Task: estimate the r2SCAN meta-GGA result for Ge5 Se12 Sn1 in No. 5.
Answer: lattice constant a 12.43 Å, lattice constant b 7.414 Å, lattice constant c 13.62 Å, density 4.244 g/cm³, mean distance to the nearest neighbour 2.378 Å and β of the conventional cell 116.9 °

Task: estimate the DFT (PBEsol) result for Al1 As3 Bi1 In3 in No. 160.
Answer: lowest optical phonon at the zone centre (negative if imaginary) 21.94 cm⁻¹

Task: estimate the r2SCAN meta-GGA result for Ir4 Ta3 Zn1 in No. 123.
Answer: absorption of a small sphere in water (400 to 700 nm) 9.8 μm²/μm³ and absorption of a small sphere in water (700 to 1350 nm) 7.5 μm²/μm³

Task: estimate the r2SCAN meta-GGA result for Fe1 Mn2 Pd8 in No. 12.
Answer: shear modulus 59.2 GPa, Young's modulus 159 GPa, Poisson ratio 0.34, density 10.4 g/cm³, hydrostatic bulk modulus 165 GPa and universal anisotropy index 1.2

Task: estimate the r2SCAN+rVV10 result for Bi2 Ca1 In2 in No. 194.
Answer: density 6.77 g/cm³, energy above competing phases 2 meV/atom, cohesive energy 2.93 eV/atom and states at Fermi level 0.05 per eV per atom

Task: estimate the r2SCAN meta-GGA result for Ga3 Rh4 V1 in No. 123.
Answer: states at the Fermi level 0.35 per eV per atom

Q: What does r2SCAN+rVV10 give for C15H10ClNOS2 in No. 2?
A: The distance to the next valence band is 0.00 eV.

Q: What does r2SCAN+rVV10 give for NH4H2PO3 in P21/c?
A: The gap slope with pressure is 227 meV/GPa, the calculated gap slope with log volume is -4.24 eV, the calculated least direct gap slope with log volume is -4.50 eV and the hydrostatic bulk modulus is 18.7 GPa.

Q: What does N12 give for niobium diarsenide in No. 12 (-1.5% biaxial strain in the (100) plane)?
A: The lowest optical phonon at the zone centre (negative if imaginary) is 133.8 cm⁻¹.

Q: What does rev-vdW-DF2 give for CaYLi2Sn2 in P-3m1?
A: The density of states within about 0.2 eV of the Fermi level is 0.469 states/eV per atom.

Task: estimate the r2SCAN meta-GGA result for Ga1 Hf4 Zr1 in No. 12.
Answer: resistivity times mean free path along worst axis 20.8 ×10⁻¹⁶ Ω m²

Task: estimate the r2SCAN meta-GGA result for Ge1 O8 P2 Sr1 in No. 12.
Answer: nearest neighbours (P–O) 1.51 Å, nearest neighbours (Ge–O) 1.83 Å and nearest neighbours (Sr–O) 2.59 Å

Task: estimate the DFT (PBEsol) result for Cu1 Ga1 O4 Sn2 in No. 12.
Answer: mean electron mass 0.55 m_e

Task: estimate the PBEsol0 result for Cs2TeO4 in I4/mmm.
Answer: calculated band gap 3.4 eV

Q: What does r2SCAN+U give for F6 Fe1 Ni1 Zn1 in No. 102 (at 300 K)?
A: The cubic forces at classical thermal displacements percent of harmonic is 22, the four phonon percent of heat carrying phonons scattering is 10 and the tunnelling percent of conductivity is 9.

Task: estimate the HSE06 hybrid DFT result for Br3 P1 S2 Sr6 in No. 12.
Answer: calculated band gap 0.0 eV

Task: estimate the r2SCAN meta-GGA result for Co3 Mn4 in No. 148.
Answer: mean Bader charge (Mn) 0.37 e and mean Bader charge (Co) -0.49 e

Q: What does HSE06 hybrid DFT give for electrons in Sm4O4Se3 in Amm2?
A: The highest power factor over relaxation time (300 K) is 15 ×10¹⁰ W/(m K² s), the highest power factor over relaxation time (600 K) is 43 ×10¹⁰ W/(m K² s) and the highest power factor over relaxation time (900 K) is 71 ×10¹⁰ W/(m K² s).

Task: estimate the r2SCAN meta-GGA result for Ir1 Sc2 Zr1 in No. 63.
Answer: states at Fermi level with spin-orbit coupling 0.84 per eV per atom and cohesive energy with spin-orbit coupling 5.58 eV/atom

Task: estimate the r2SCAN+rVV10 result for C10H16I2N4S2Zn in No. 2.
Answer: energy above hull 206 meV/atom, cohesive energy 4.26 eV/atom, density 2.24 g/cm³ and formation energy with spin-orbit coupling -0.138 eV/atom

Task: estimate the r2SCAN meta-GGA result for Ca2 Cd1 Se4 Zn1 in No. 121.
Answer: density 3.936 g/cm³, mean distance to the nearest neighbour 2.597 Å, lattice constant a 6.177 Å, lattice constant c 12.69 Å and mean distance from the Ca site to its 4 nearest neighbours 2.817 Å

Q: What does r2SCAN meta-GGA give for rock-salt cadmium telluride in No. 225?
A: The reflectance at 589 nm is 39.37 %, the refractive index at 589 nm is 4.224 and the refractive index at 193 nm is 1.153.
When CdTe (F-43m) is measured, the refractive index is 2.67 (below the gap).

Q: What does r2SCAN meta-GGA give for Fe5 Ir7 in No. 65?
A: The log moment slope with log volume is 0.94 and the hydrostatic bulk modulus is 261 GPa.

Task: estimate the r2SCAN+U result for Li3 Mo1 O6 Sr2 in No. 12.
Answer: electron mass (along b) 17 m_e and electron mass (at 4° from [10−1]) 33 m_e

Q: What does HSE06 + spin-orbit coupling give for holes in Ag1 Ga1 La2 S5 in No. 36?
A: The Seebeck coefficient at 300 K (doping 1e+18 per cm³) is 676 μV/K, the Seebeck coefficient at 300 K (doping 1e+19 per cm³) is 478 μV/K, the Seebeck coefficient at 300 K (doping 1e+20 per cm³) is 284 μV/K and the Seebeck coefficient at 300 K (doping 1e+21 per cm³) is 113 μV/K.

Task: estimate the r2SCAN meta-GGA result for Mo6 Nb5 Ti1 in No. 71.
Answer: states at the Fermi level per eV per atom of its element (Ti 3d) 1.00, states at the Fermi level per eV per atom of its element (Nb 4d) 0.42 and states at the Fermi level per eV per atom of its element (Mo 4d) 0.72

Q: What does Boltzmann equation in r2SCAN give for orthorhombic antiperovskite Ba3GeO?
A: The share of the lattice thermal conductivity that is tunnelling between modes at 300 K by the Boltzmann equation in r2SCAN is 22.21 %, the ratio of the lattice thermal conductivity in r2SCAN at 300 K in the best direction to that in the worst is 1.09, the lattice thermal conductivity in r2SCAN at 300 K in the worst direction is 1.05 W/(m K), the mean width of the phonons, as a share of their frequency, in r2SCAN at 300 K is 5.5 % and the mean lattice thermal conductivity at 300 K by the Boltzmann equation in r2SCAN is 1.11 W/(m K).
When it is measured, the thermal conductivity is 0.77 W/(m K) (polycrystal, 80.4% dense, 300 K, less the electrons' part, laser flash).

Task: estimate the r2SCAN+rVV10 with HSE06 band edges result for La on Ca's site in Sr2CaP2 in Ibam (in the growth that favours it most) (remark: further charges may be stable).
Answer: formation energy with Fermi level at valence band top (charge +1) -0.13 eV

Task: estimate the r2SCAN meta-GGA result for the (10-10) Na1 S7 Si1 Sm3 surface in No. 173 (terminated by S over S and Sm) (remark: 4f levels left out).
Answer: filled surface states above valence top 0.44 eV and tensile surface stress averaged over directions 0.8 N/m

Q: What does HSE06 + spin-orbit coupling give for the In0.6875Al0.3125As0.375P0.625–InP0.5625As0.4375 heterointerface on InP(001)?
A: The electron barrier from the first layer into the second is -0.443 eV, the hole barrier from the first layer into the second is -0.215 eV, the calculated first layer's gap is 1.55 eV and the calculated second layer's gap is 0.896 eV.

Task: estimate the r2SCAN meta-GGA result for Ca1 Cu3 O12 Rh4 in No. 204.
Answer: net moment 0.1 μB/atom

Task: estimate the r2SCAN+rVV10 result for As1 S3 Sb1 in No. 62.
Answer: density 4.11 g/cm³, energy above competing phases 36 meV/atom and cohesive energy 3.23 eV/atom
Measurements on As1 S3 Sb1 (getchellite, P21/c) find a density of 3.98 g/cm³ (synthetic, X-ray density).